Calculated properties

formula & space group & case & theory & result & experiment \\
\hline
Fe2Ga2S5 & P63/mmc, No. 194 & - & r2SCAN+rVV10 & largest atom-resolved magnetic moment 3.39 Bohr magnetons; magnetic polarization J 0.00 T; E(lowest non-FM order) − E(FM) -95 meV per magnetic atom & - \\
MgGa2 & P63/mmc, No. 194 & - & linear response in PBEsol & electron-phonon mass enhancement parameter λ 0.58 & - \\
ScSb & P63/mmc, No. 194 & - & PBEsol & lowest principal resistivity ρ_min at 300 K (phonon scattering only) 16.22 μΩ-cm; ρ_max/ρ_min over crystal directions 1.50; phonon-limited electrical resistivity at 77 K from the Ziman formula 2.42 μΩ-cm; temperature coefficient of the phonon-limited resistivity at 300 K 0.37 % per K; Drude relaxation time at 300 K 35.4 fs; unscreened plasma energy ħω_p calculated with the PBEsol functional 2.75 eV & - \\
TiMo3 & P2/m, No. 10 & - & SevenNet-l3i5 (machine-learned potential) & lowest optical phonon frequency at Γ (imaginary shown as negative) 126.6 cm^-1 & - \\
LuOBr & P4/nmm, No. 129 & - & HSE06+D3 & calculated band gap Eg 5.42 eV & - \\
CuAuAl4 & I41/amd, No. 141 & - & r²SCAN & V/N 16.9 Å³ per atom & - \\
δ-Pd2Al3 & - & - & PBEsol & density 6.183 g/cm³; average nearest-neighbour interatomic distance 2.532 Å; unit-cell edge length a 4.200 Å; length of lattice vector c 5.164 Å; mean first-shell distance at the Al site 2.743 Å & density = 6.132 g/cm³ (X-ray), a = 4.227, c = 5.167 Å \\
ordered W0.25Mo0.75S2 & Pm, No. 6 & nanosheet, 1-layer & PBE+D3(BJ) & energy of cleavage 0.53 J/m² & - \\
BiTeI & P63mc, No. 186 & nanosheet, 4 monolayers & PBE+D3(BJ) & energy of cleavage 0.35 J/m² & - \\
BaAu2Se2 & C2/m, No. 12 & - & r²SCAN & V/N 27.9 Å³ per atom & - \\
CaYRh4Ge4 & P4/mmm, No. 123 & - & r²SCAN & V/N 17.6 Å³ per atom & - \\
Cr3WO6 & R3, No. 146 & - & r2SCAN+U & ΔHf -2.16 eV per atom & - \\
SrGa4 & I4/mmm & - & r²SCAN & V/N 21.0 Å³ per atom & volume = 21.22 Å³/atom (120 K, diffraction) \\
WSeTe & - & sheet, two layers, parallel, Se over a hollow & PBE+D3(BJ) & adhesion energy between the two layers 0.568 J/m² & - \\
CsBr2F & Cmcm, No. 63 & - & r2SCAN+rVV10 & ΔHf -1.48 eV per atom & - \\
Ti2Be3Zn & R-3m, No. 166 & - & r²SCAN & V/N 12.0 Å³ per atom & - \\
GeSbI2 & P-3m1, No. 164 & - & r2SCAN+rVV10 & density 5.32 g/cm³; energy relative to the most stable decomposition products 31 meV atom⁻¹; energy of cohesion 2.66 eV per atom & - \\
Li3Sb & Fm-3m & +1.6% uniaxial strain along [110] & PBEsol & V/N 17.3 Å³ per atom & unstrained Li3Sb (Fm-3m): volume = 17.64 Å³/atom (diffraction) \\
SrZrF6 & Pmn21 & - & r²SCAN & ΔHf -4.15 eV per atom & - \\
Ca3Rh4Sn4 & I-43m & - & r²SCAN & density 6.57 g/cm³; energy relative to the most stable decomposition products 19 meV atom⁻¹; energy of cohesion 4.42 eV per atom; DOS at the Fermi level 0.41 per eV per atom & - \\
Li5VOF5 & P4/mmm & - & r2SCAN+U & V/N 8.7 Å³ per atom & - \\
PbZn5P2Br6 & Pm, No. 6 & - & r2SCAN+rVV10 & ΔHf -0.72 eV per atom & - \\
ordered Mo0.125W0.875 & Im-3m, No. 229 & - & PBEsol & density 18.36 g/cm³; average nearest-neighbour interatomic distance 2.728 Å; unit-cell edge length a 6.301 Å; mean Mo-site bond distance (CN = 8) 2.728 Å & - \\
ordered Ta0.5Nb0.5W & Pmmm, No. 47 & - & PET-OMAD-S (machine-learned potential) & bulk modulus K 224 GPa & - \\